Calculated properties

Formula; Space group; lab value; Functional; Modulus of elasticity in shear [GPa]; Young modulus [GPa]
rhombohedral C4NbTi3; R-3m; Ti0.75Nb0.25C (alloy, Fm-3m): Young's modulus 497 GPa (nanoindentation); r²SCAN; 205; 492